Simulation summary

crystal & space group & system & method & result & lab value \\
\hline
Ba2NCl & R-3m, No. 166 & - & GGA-PBEsol & S at 298.15 K 160.68 J/(mol K) & - \\
Zr3Si2 & P4/mbm, No. 127 & - & a learned potential, quasi-harmonic to first order, at constant pressure, on a structure that the potential relaxed and DFT didn't & C_p at 300 K (MLIP) 113.0 J/(mol K) & - \\
HgZnSTe & R3m, No. 160 & - & GGA-PBEsol & lowest Γ-point phonon frequency excluding acoustic modes (imaginary reported as negative) 33.19 cm-1; coefficient of linear expansion at 300 K averaged over the three principal axes 7.573 ×10⁻⁶ K⁻¹; Grüneisen parameter at 300 K 0.838; heat capacity at 300 K under constant pressure 95.40 J/(mol K); S at 298.15 K 166.20 J/(mol K) & - \\
B1 KBr & - & under an applied pressure of 1.5 GPa & GGA-PBEsol & coefficient of linear expansion at 300 K averaged over the three principal axes 26.43 ×10⁻⁶ K⁻¹; Grüneisen parameter at 300 K 1.442; heat capacity at 300 K under constant pressure 50.44 J/(mol K); S at 298.15 K 90.46 J/(mol K) & KBr (Fm-3m) at ambient pressure: Grüneisen parameter = 1.49 (283 K), heat capacity = 12.82 cal/(mol K) (298 K), standard entropy = 95.9 J/(mol K) (298 K); KBr (cubic, Fm-3m) at ambient pressure: linear thermal expansion coefficient = 43 10⁻⁶/K (single crystal) \\
Th3Si2 & P4/mbm, No. 127 & - & r2SCAN, quasi-harmonic to first order, at constant pressure & heat capacity at constant pressure at 300 K (r2SCAN) 122.0 J/(mol K) & - \\
Be & P63/mmc, No. 194 & under an applied pressure of 6 GPa & PET-OMAD-S (machine-learned potential) & lowest Γ-point phonon frequency excluding acoustic modes (imaginary reported as negative) 478.8 cm-1; coefficient of linear expansion at 300 K averaged over the three principal axes 8.034 ×10⁻⁶ K⁻¹; CTE perpendicular to c at 300 K 8.085 ×10⁻⁶ K⁻¹; c-axis coefficient of thermal expansion (CTE) at 300 K 7.933 ×10⁻⁶ K⁻¹; Grüneisen parameter at 300 K 1.027; heat capacity at 300 K under constant pressure 15.02 J/(mol K) & Be (P63/mmc) at ambient pressure: linear thermal expansion coefficient = 11 10⁻⁶/K (278 K, mean coefficient), linear thermal expansion coefficient = 11 10⁻⁶/K (along c, 291 to 593 K, X-ray diffraction), Grüneisen parameter = 1.2 (295 K, experimental ambient value of the thermodynamic parameter), heat capacity = 16.45 J/(mol K) (at STP); Be (α, hcp, P63/mmc) at ambient pressure: linear thermal expansion coefficient = 12 10⁻⁶/K (in the basal plane, 293 K) \\
Mo2Tc3Au3Zn4 & P4/mmm, No. 123 & - & a learned potential, harmonic, at constant volume, on a structure that the potential relaxed and DFT didn't & harmonic heat capacity at 298 K by a learned potential 286 J/(mol K) & - \\
K2SnSeO6 & Fm-3m & temperature: 300 & PET-OMat, anharmonic (SCPH), at 300 K, on a structure that the potential relaxed and DFT didn't & volume at 300 K from SCPH with a machine-learned potential 12.84 Å^3/atom; vibrational entropy at 300 K from SCPH with a machine-learning potential 245 J/(mol K) & - \\
Rh3Ni & P-6m2, No. 187 & - & GGA-PBEsol & lowest Γ-point phonon frequency excluding acoustic modes (imaginary reported as negative) 101.2 cm-1; coefficient of linear expansion at 300 K averaged over the three principal axes 8.434 ×10⁻⁶ K⁻¹; CTE perpendicular to c at 300 K 7.581 ×10⁻⁶ K⁻¹; c-axis coefficient of thermal expansion (CTE) at 300 K 10.14 ×10⁻⁶ K⁻¹; Grüneisen parameter at 300 K 2.183; heat capacity at 300 K under constant pressure 100.28 J/(mol K) & - \\
RbKPb2O3 & R32, No. 155 & - & a learned potential, harmonic, at constant volume, on a structure that the potential relaxed and DFT didn't & harmonic heat capacity at 298 K by a learned potential 157.5 J/(mol K) & - \\
AcSb & Fm-3m & - & PBEsol, harmonic & vibrational entropy at 298 K (PBEsol) 95.8 J/(mol K); min ω_ph(q) over cell-doubling q (PBEsol, < 0 if imaginary) 48 cm-1; highest Γ-point phonon frequency without LO-TO splitting (PBEsol) 103 cm-1; average phonon wavenumber in GGA-PBEsol 89 cm-1; harmonic ZPVE at the GGA-PBEsol level 16.5 meV per atom; edge ratio ν_high/ν_low of the lowest-frequency vibrational band gap calculated with PBEsol (1 if no gap opens) 1 & - \\
Ba3Ho4O9 & R-3c, No. 167 & - & r2SCAN, quasi-harmonic to first order, at constant pressure, with the electrons' part, if any & heat capacity at constant pressure at 300 K (r2SCAN) 347 J/(mol K) & - \\